tetragonal AuFe<sub>2</sub>Rh (space group I4/mmm, tetragonal) by r2SCAN meta-GGA → absolute local spin moment on Fe including SOC 3.25 μB, absolute local spin moment on Rh including SOC 0.83 μB, net spin magnetisation including spin-orbit coupling 7.18 μB per formula unit
orthorhombic Br<sub>2</sub>Cl<sub>2</sub>K<sub>2</sub>Mn (space group Immm, orthorhombic) by r²SCAN+U+rVV10 → separation of the two highest valence bands in the VBM spin channel 0.07 eV
monoclinic HgNa<sub>2</sub>S<sub>2</sub>Se<sub>2</sub>Sn (space group C2, monoclinic) by r2SCAN meta-GGA → static dielectric constant ε<sub>0</sub> 10.6
tetragonal AlCuMg<sub>2</sub>Se<sub>4</sub> (space group I-42m, tetragonal) by r2SCAN meta-GGA → effective mass of conduction electrons within the a–b plane 0.19 m_e, effective electron mass in the c direction 0.20 m_e
1T-zirconium disulphide by r²SCAN+rVV10 → max. phonon frequency 353 1/cm, zone-center wavenumber ν<sub>LO</sub> of the highest longitudinal mode 350 1/cm, phonon band centre 219 1/cm, Debye temperature from the mean phonon frequency 421 K, widest phononic band gap 0 1/cm, zero-point energy 40.8 meV atom⁻¹
ThZn4Ga3 (space group P4/mmm) by r2SCAN meta-GGA → average partial charge on thorium by Bader partitioning 1.68 e, average partial charge on zinc by Bader partitioning -0.04 e, average partial charge on gallium by Bader partitioning -0.51 e
rhombohedral GeO<sub>12</sub>S<sub>3</sub>Zn (space group R3c, rhombohedral) by HSE06 hybrid DFT → BTE-calculated κ<sub>latt</sub> in the direction of easiest heat flow at 300 K (DFT-HSE06) 1.76 W m-1 K-1
orthorhombic KGaH<sub>4</sub> (potassium tetrahydrogallate) (space group Pnma, orthorhombic), Si<sub>Ga</sub> by HSE06 hybrid DFT → (+1/-1) thermodynamic transition level above the valence band edge 4.61 eV, (+1/-1) thermodynamic transition level below the conduction band edge 1.63 eV
NaErS2 (space group R-3m), N on S's site by r²SCAN with HSE06 band edges → no-phonon line energy for electron trapping by the defect in charge state 0 2.39 eV, Franck–Condon shift for electron capture at charge 0 0.66 eV, average phonon energy ⟨ħω⟩ for electron trapping at a defect of charge 0 27 meV, lower bound on the electron–phonon coupling strength (Huang–Rhys S) for electron capture at defect charge 0 25.0, classical CC-diagram barrier to nonradiative electron trapping by a defect of charge 0 1.13 eV, peak emission energy E<sub>em</sub> for electron capture at charge 0 (if radiative) 1.73 eV
triclinic C<sub>15</sub>H<sub>13</sub>N<sub>3</sub>O<sub>5</sub> (space group P-1, triclinic) by r²SCAN+rVV10 shifted to the HSE06 gap → refractive index in the long-wavelength limit 1.95, ε<sub>∞</sub> 3.82, refractive index at 589 nm 2.13, optical birefringence (λ → ∞) 0.677, double refraction for 589 nm light 0.907, photon energy at which the direct absorption coefficient reaches 1 μm⁻¹ 2.69 eV
alpha-BaZn2As2 (space group Pnma) by r²SCAN0 → volume per atom 23.1 Å³/atom; vs measured: volume = 23.19 Å³/atom (diffraction)
tetragonal Co<sub>3</sub>Rh<sub>5</sub> (space group P4/mmm, tetragonal), keeping the Co<sub>3</sub>Pt<sub>5</sub> lattice by DFT (PBEsol) → DOS within ~0.2 eV of E<sub>F</sub> 1.657 states/eV per atom, spin polarization near E<sub>F</sub> -2.77 %, largest single-site spin moment (m<sub>max</sub>) 1.777 μB, μ<sub>orb</sub> of the most magnetic element 0.095 μB